{"compound": "Li3CdGeP3", "space_group": "Cc", "system": "(001) facet", "method": "r²SCAN", "remark": "may be polar", "surface energy σ [J m⁻²]": 0.7}
{"compound": "CsCl-type PuRu", "space_group": "Pm-3m", "method": "r²SCAN", "shortest Pu–Ru distance [angstrom]": 2.94}
{"compound": "beta-B2O3", "space_group": "Cmc21", "system": "at 600 K", "method": "r²SCAN", "κph ∥ a [W m⁻¹ K⁻¹]": 42, "phonon thermal conductivity along b [W m⁻¹ K⁻¹]": 35, "κph ∥ c [W m⁻¹ K⁻¹]": 41}
{"compound": "Ti3NiIr2InAl2", "space_group": "Amm2", "method": "r²SCAN", "modulus of rigidity [GPa]": 88.9, "E [GPa]": 228, "Poisson's ratio σ": 0.28, "density [g/cc]": 9.11, "inverse volume compressibility [GPa]": 175, "universal anisotropy index A^U": 0.09}
{"compound": "YBO3", "space_group": "R-3c", "method": "r²SCAN", "electric field gradient Vzz at Y [×10²¹ V/m²]": -5.07, "yttrium electric field gradient (EFG) asymmetry parameter": 0.00, "electric field gradient Vzz at B [×10²¹ V/m²]": 2.72, "boron electric field gradient (EFG) asymmetry parameter": 0.00, "abs(CQ) for B [MHz]": 2.67, "highest-frequency B NQR line [MHz]": 1.34}
{"compound": "Zr2TiN", "space_group": "Immm", "method": "r²SCAN", "absorptive part of the interband relative permittivity at 3 eV": 14, "absorptive part of the interband relative permittivity at 5 eV": 7.7}
{"compound": "La4N2Te2S", "space_group": "C2/m", "system": "mobile holes (h⁺)", "method": "HSE06+SOC", "S at carrier concentration 1e+18 cm⁻³ and T = 300 K [μV/K]": 455, "S at carrier concentration 1e+19 cm⁻³ and T = 300 K [μV/K]": 264, "S at carrier concentration 1e+20 cm⁻³ and T = 300 K [μV/K]": 111, "S at carrier concentration 1e+21 cm⁻³ and T = 300 K [μV/K]": 42}
{"compound": "CdGaSbS", "space_group": "R3m", "system": "F at the S position (F_S)", "method": "HSE06", "charge-state transition level (1−/1+) referenced to the VBM [eV]": 0.75, "charge-state transition level (1−/1+) under the CBM [eV]": 0.16}
{"compound": "orthorhombic PtSi(101)/L12 HfIr3(110) interface", "method": "r2SCAN+rVV10", "work of interfacial separation [J m⁻²]": 4.54, "minimum interfacial distance [angstrom]": 2.28, "work function difference (PtSi minus HfIr3) [eV]": 0.343}
{"compound": "monoclinic HfO2", "space_group": "P21/c", "system": "S on O's site next to Si on Hf's site", "method": "PBE0", "remark": "some electrons of S_O–Si_Hf(-2) may be the host's own; a level of S_O–Si_Hf may be missing", "charge-state transition level (2−/0) referenced to the VBM [eV]": 5.75}
{"compound": "LuFe2O4", "space_group": "P1", "method": "r2SCAN+U", "calculated Eg [eV]": 1.2, "observed": "LuFe2O4 (R-3m): optical gap 0.5 eV (roughly, the onset of charge transfer from Fe²⁺ to Fe³⁺, at an unstated temperature, from optical transmittance, on a single crystal)"}
{"compound": "glassy Pb14.5Zr13.7Al12O59.8", "method": "r2SCAN+rVV10", "remark": "a learned potential made the glass", "density [g/cc]": 6.143, "E [GPa]": 76.398, "mean cationic coordination number ⟨CN⟩": 5.041, "mean nearest-neighbour bond distance [angstrom]": 2.144, "formation energy per atom (E_form) [eV/atom]": -2.808}
{"compound": "LuNiAl2", "space_group": "Cmcm", "method": "r²SCAN", "single-axis rms displacement u_rms (Lu, 298 K) [angstrom]": 0.075, "single-axis rms displacement u_rms (Ni, 298 K) [angstrom]": 0.072, "single-axis rms displacement u_rms (Al, 298 K) [angstrom]": 0.078}
{"compound": "SrCoIn2", "space_group": "Cmcm", "method": "PBEsol", "polycrystalline shear wave velocity [km s⁻¹]": 2.056, "Debye temperature from elastic constants [K]": 241.1}
{"compound": "2H-MoS2", "space_group": "P63/mmc", "system": "Sc on Mo's site", "method": "r2SCAN+rVV10 with HSE06 band edges", "remark": "further charges may be stable", "unpaired-spin count for q = 0": 1, "unpaired-spin count for q = -1": 0.00, "unpaired-spin count for q = -2": 1}
{"compound": "Ti4CNS2", "space_group": "P-3m1", "method": "r²SCAN", "volume per atom [A^3/atom]": 12}